Task: estimate the DFT (r2SCAN) result for L12 ScGa3 in Pm-3m.
Answer: V/N 17 Å^3/atom
As measured, it has a volume of 17.17 Å³/atom (diffraction).

Q: What does r2SCAN+rVV10 give for KSn2Se4 (potassium tin selenide) in Cm, #8?
A: The magnetization M is 0.0 Bohr magnetons per atom.

Q: What does r2SCAN+rVV10 give for intermetallic ZrTiCu in I4mm, #107?
A: The density is 6.58 g cm⁻³, the decomposition energy ΔE_d (compound minus competing phases) is 16 meV per atom, the cohesive energy is 5.11 eV per atom and the total DOS at the Fermi energy is 0.49 per eV per atom.

Q: What does HSE06@PBE give for rock-salt magnesium selenide in Fm-3m, #225?
A: The computed min. direct gap is 3.611 eV.
When MgSe (zinc blende, F-43m) is measured, the band gap is 4.05 eV (300 K).

Q: What does PBE+D3(BJ) give for an atomically thin sheet of antimony tribromide (SbBr3) in C2/m, #12 (4 layers)?
A: The cleavage energy is 0.2 J m-2.

Q: What does PET-OMAD-S (machine-learned potential) give for fergusonite lanthanum niobate in C2/c, #15 (at 8 GPa)?
A: The bulk modulus K is 158 GPa.
Experiment gives LaNbO4 (C2/c) at ambient pressure a bulk modulus of 111 GPa.

Task: estimate the hybrid DFT (HSE06) result for cubic rubidium selenide (at 1 GPa).
Answer: computed min. direct gap 3.330 eV

Task: estimate the PBEsol+D3(BJ) result for LiAlSi in F-43m.
Answer: wavenumber of the lowest-lying optical phonon at the Brillouin zone centre (negative if imaginary) 363.5 cm-1